According to revPBE+D3, rutile titanium dioxide has an effective isotropic shear modulus μ of 105 GPa, an E_iso of 271 GPa, an effective isotropic Poisson ratio of 0.294, an elastic stiffness coefficient c11 of 262 GPa, an elastic stiffness coefficient c12 of 197 GPa and an elastic stiffness coefficient c13 of 154 GPa. Experimentally, it has a shear modulus of 111 GPa (rutile), a Young's modulus of 283 GPa (rutile, ceramic), a Poisson's ratio of 0.27 (rutile, ceramic, fully dense), a C11 of 273 GPa (rutile, single crystal, 293 K), a C12 of 173.3 GPa (rutile, single crystal) and a C13 of 149 GPa (rutile, single crystal, 293 K).
At the r²SCAN level, PdZnMgO₄ in Imma shows a mean on-site force constant Φii of Mg of 205 N/m, a mean on-site force constant Φii of Zn of 161 N/m, a mean on-site force constant Φii of Pd of 602 N/m and a mean on-site force constant Φii of O of 233 N/m.
At the HSE level, moganite (silica) shows a calculated direct gap Eg^dir of 7.96 eV and a calculated fundamental gap including spin–orbit effects of 7.77 eV. Experimentally, SiO2 (P42/mnm) has an optical gap of 8.75 eV (single crystal, 290 K, optical absorption threshold). Experimentally, SiO2 (phase not stated) has a band gap of 8.95 eV.
According to SOGGA, Ti2Ni2Ga in P4/mbm (remark: doubtful: it includes the strain energy of another functional's geometry) has a ΔHf of -0.5 eV atom⁻¹.
At the HISS level, a Ga₃MgBa(100) slab in I-4m2 (13.5 Å thick film) (remark: doubtful: it includes the strain energy of another functional's geometry) shows a surface energy per unit area of 0.8 J m-2.
According to r2SCAN+U, VP₂O₇ in P2₁ (remark: without LO-TO splitting) has an ω_max(Γ) of 1256 cm-1.
At the r²SCAN level, Mg3Pt2Zn4 in P-3m1 shows a dNN(Mg–Zn) of 2.64 Å and a dNN(Pt–Zn) of 2.67 Å.
At the PBEsol+DMFT level, a (0001) slab of palladium (Pd) in R-3m (4.5 Å thick film) shows a highest long-lived on-site d-electron moment in the paramagnetic (PM) phase of 0.147 μ_B, a max. instantaneous d moment of 0.721 μ_B and a mass enhancement factor of 1.348.